Crystal, Space group, System, Theory, Result, experiment
Ag2Ga2Te3S, C2, -, r2SCAN+rVV10, heat capacity at constant volume (50 K) 88.8 J/(mol K); heat capacity at constant volume (100 K) 144.0 J/(mol K); heat capacity at constant volume (200 K) 180.8 J/(mol K); heat capacity at constant volume (298 K) 190.4 J/(mol K); heat capacity at constant volume (600 K) 196.8 J/(mol K); heat capacity at constant volume (1000 K) 198.4 J/(mol K), -
orthorhombic ZrRhCu, Cmcm, -, r2SCAN, energy above the hull (EAH) 10 meV per atom; cohesive energy 5.59 eV atom⁻¹; density of states at the Fermi level 0.64 per eV per atom; bare electronic specific heat coefficient γ 4.50 mJ/(mol K²); mass density 8.86 g/cm³, -
Au₂Bi IMC, -, -, r2SCAN, volume change vs. the unreacted elements -10.1 %; formation enthalpy 5.16 kJ/mol; energy with respect to the most stable combination of other phases 5.1 kJ/mol; tensile modulus 64.0 GPa; bulk modulus (K) 111 GPa; modulus of elasticity in shear 23 GPa, -
monoclinic Fe₃Sn₄, C2/m, -, PBEsol+DMFT, electronic specific-heat coefficient γ 101.08 mJ/(mol K²), -
cubic Er₆Cu₁₆Al₇, Fm3̄m, -, r2SCAN, heat capacity at constant volume (50 K) 209 J/(mol K); heat capacity at constant volume (100 K) 458 J/(mol K); heat capacity at constant volume (200 K) 629 J/(mol K); heat capacity at constant volume (298 K) 679 J/(mol K); heat capacity at constant volume (600 K) 710 J/(mol K); heat capacity at constant volume (1000 K) 719 J/(mol K), -
La3BC2F2, Pnma, -, r2SCAN, energy above the hull (EAH) 0.0 meV per atom; cohesive energy 6.21 eV atom⁻¹; density of states at the Fermi level 0.20 per eV per atom; bare electronic specific heat coefficient γ 3.76 mJ/(mol K²); mass density 5.75 g/cm³, -
orthorhombic Ca₃Au₄Ga₄, Immm, -, r2SCAN, energy above the hull (EAH) 45 meV per atom; cohesive energy 3.50 eV atom⁻¹; density of states at the Fermi level 0.42 per eV per atom; bare electronic specific heat coefficient γ 11.0 mJ/(mol K²); mass density 8.32 g/cm³; formation enthalpy with spin-orbit coupling -0.668 eV atom⁻¹, -
CaPtAs, P-6m2, -, r2SCAN, energy above the hull (EAH) 19 meV per atom; cohesive energy 4.68 eV atom⁻¹; density of states at the Fermi level 0.52 per eV per atom; bare electronic specific heat coefficient γ 3.72 mJ/(mol K²); mass density 8.03 g/cm³; formation enthalpy with spin-orbit coupling -1.115 eV atom⁻¹, "CaPtAs (I41md): Sommerfeld coefficient 3.99 mJ/(mol K²) (from the normal-state heat capacity, on a polycrystal and a single crystal)"
monoclinic In₆Ga₂Sn, C2/m, -, r2SCAN, cohesive energy 2.51 eV atom⁻¹; density of states at the Fermi level 0.46 per eV per atom; bare electronic specific heat coefficient γ 9.72 mJ/(mol K²); mass density 6.93 g/cm³; formation enthalpy with spin-orbit coupling 0.079 eV atom⁻¹, -
alpha-cristobalite SiO₂, P4₁2₁2, -, PBEsol, lowest zone-center optical phonon frequency (negative if imaginary) 45.45 cm-1; average linear thermal expansion coefficient at 300 K 29.46 ppm/°C; linear thermal expansivity normal to the c-axis at 300 K 21.38 ppm/°C; linear expansion coefficient α∥c at 300 K 45.61 ppm/°C; Grüneisen parameter at 300 K 0.655; Cp at 300 K 46.17 J/(mol K), "linear thermal expansion coefficient 12.5 10⁻⁶/K (α-cristobalite, 293 to 373 K), linear thermal expansion coefficient 52.7 10⁻⁶/K (low cristobalite, along c, 301 to 491 K), heat capacity 44.21 J/(mol K) (α-cristobalite, 298 K); SiO2 (α-quartz, P3121): Grüneisen parameter 0.667 (293 K, from measured expansion, bulk modulus and heat capacity)"
tetragonal SrScPt₂In, I4̄m2, -, r2SCAN, energy above the hull (EAH) 59 meV per atom; cohesive energy 4.91 eV atom⁻¹; density of states at the Fermi level 0.57 per eV per atom; bare electronic specific heat coefficient γ 6.65 mJ/(mol K²); mass density 9.26 g/cm³; formation enthalpy with spin-orbit coupling -0.979 eV atom⁻¹, -
Co2AlGe2, P3m1, -, "r2SCAN+rVV10, harmonic", ratio of the frequencies just above and just below the lowest phonon gap in r2SCAN (1 for a gapless spectrum) 1.15; E_ZPE (r2SCAN) 40.7 meV per atom; r2SCAN vibrational entropy at 298 K 134.0 J/(mol K), -
monoclinic Cu₂Ag₃In₄, C2/m, -, r2SCAN, energy above the hull (EAH) 93 meV per atom; cohesive energy 2.86 eV atom⁻¹; density of states at the Fermi level 0.29 per eV per atom; bare electronic specific heat coefficient γ 6.21 mJ/(mol K²); mass density 8.53 g/cm³, -
trigonal Ti₃TaTl₂C₂, P3m1, P = 4.5 GPa, PBEsol+DMFT, electronic specific-heat coefficient γ 7.312 mJ/(mol K²), -
Mg2SnO4, Pbam, -, first-order quasi-harmonic phonons in HSE06 (with r2SCAN's k-mesh correction), "coefficient of linear thermal expansion αL at 300 K, averaged over directions (HSE06 hybrid functional) 7.9 ppm/°C; mean linear thermal expansion coefficient from 300 to 1000 K calculated with HSE06 9.6 ppm/°C; thermodynamic Grüneisen parameter at 300 K calculated with the HSE06 hybrid functional 1.25; HSE06 thermal pressure coefficient at 300 K 3.50 MPa/K; B_Reuss at 300 K from HSE06 145.2 GPa; specific heat at constant pressure at 300 K calculated with HSE06 132.3 J/(mol K)", -
Nb4MoRh, P2/m, -, r2SCAN, energy above the hull (EAH) 38 meV per atom; cohesive energy 6.35 eV atom⁻¹; density of states at the Fermi level 0.78 per eV per atom; bare electronic specific heat coefficient γ 11.10 mJ/(mol K²); mass density 9.39 g/cm³, -